Reported measurements

- Mg3Sb2 (La2O3 type, P-3m1, Z = 1): unit cell volume (measured) 132 Å³
- K3Ir2O6 (R-3, hexagonal axes, Z = 6, 100 K, diffraction): unit cell volume (measured) 1060 Å³
- Li8CeO6 (Li8SnO6 type, R-3, hexagonal axes, Z = 3): unit cell volume (measured) 442 Å³
- Ca3Fe2(SiO4)3 (garnet, Ia-3d, Z = 8): unit cell volume (measured) 1740 Å³
- TaS2 (3R, R3m, hexagonal axes, 9 atoms per cell): unit cell volume (measured) 171 Å³
- PaN (NaCl type, Fm-3m, 8 atoms per cell): unit cell volume (measured) 129 Å³
- Mn4Be3(SiO4)3S (helvine, P-43n, 46 atoms per cell): unit cell volume (measured) 570 Å³
- Co2As2O7 (P-1, 55 atoms per cell, 295 K, diffraction): unit cell volume (measured) 650 Å³
- V2O5 (Pmmn, Z = 2, diffraction): unit cell volume (measured) 177 Å³
- Fe3Al2(SiO4)3 (garnet, Ia-3d, 160 atoms per cell, synthetic, anhydrous): unit cell volume (measured) 1530 Å³
- HoMnO3 (hexagonal, P63cm, Z = 6): unit cell volume (measured) 373 Å³
- Ir2Y (C15 Cu2Mg type, Fd-3m, 24 atoms per cell): unit cell volume (measured) 426 Å³
- Sc5Co2In4 (Pbam, 22 atoms per cell, single crystal, 296 K, single-crystal X-ray diffraction): unit cell volume (measured) 436 Å³
- Li2NbF6 (P-31m, 9 atoms per cell, diffraction): unit cell volume (measured) 99 Å³
- BeF2 (P3121, Z = 3, single crystal, 100 K, single-crystal X-ray diffraction): unit cell volume (measured) 101 Å³
- Te (P3121, 3 atoms per cell, diffraction): unit cell volume (measured) 102 Å³
- GaFeO3 (alloy, R3c, hexagonal axes, 30 atoms per cell, neutron powder diffraction): unit cell volume (measured) 298 Å³
- TbHg (Pm-3m, 2 atoms per cell, diffraction): unit cell volume (measured) 50 Å³
- Sr2CuF6 (Cmce, Z = 4, diffraction): unit cell volume (measured) 536 Å³
- EuS (NaCl type, Fm-3m, 8 atoms per cell, powder, 303 K, X-ray diffraction): unit cell volume (measured) 211 Å³
- K2LaCl5 (Pnma, Z = 4, 293 K, diffraction): unit cell volume (measured) 905 Å³
- C4H11O4N (Pca21, 80 atoms per cell, 298 K, diffraction): unit cell volume (measured) 678 Å³
- MnPt3 (Pm-3m, 4 atoms per cell, diffraction): unit cell volume (measured) 59 Å³
- U5Ge3 (P63/mcm, 16 atoms per cell, diffraction): unit cell volume (measured) 369 Å³
- Sr2P2O7 (Pna21, Z = 4, diffraction): unit cell volume (measured) 634 Å³
- Gd2TeO2 (I4/mmm, 10 atoms per cell, diffraction): unit cell volume (measured) 197 Å³
- Er3Al5O12 (Ia-3d, 160 atoms per cell, 102 K, diffraction): unit cell volume (measured) 1720 Å³
- VN (Fm-3m, 8 atoms per cell): unit cell volume (measured) 71 Å³
- Y3CuSiSe7 (P63, Z = 2, single crystal, single-crystal X-ray diffraction): unit cell volume (measured) 544 Å³
- Cr2MgO4 (spinel structure, Fd-3m, Z = 8): unit cell volume (measured) 574 Å³
- Ti (hcp (α), P63/mmc, 2 atoms per cell, 293 K, X-ray diffraction): unit cell volume (measured) 35 Å³
- SrCl2 (cubic, Fm-3m, 12 atoms per cell): unit cell volume (measured) 342 Å³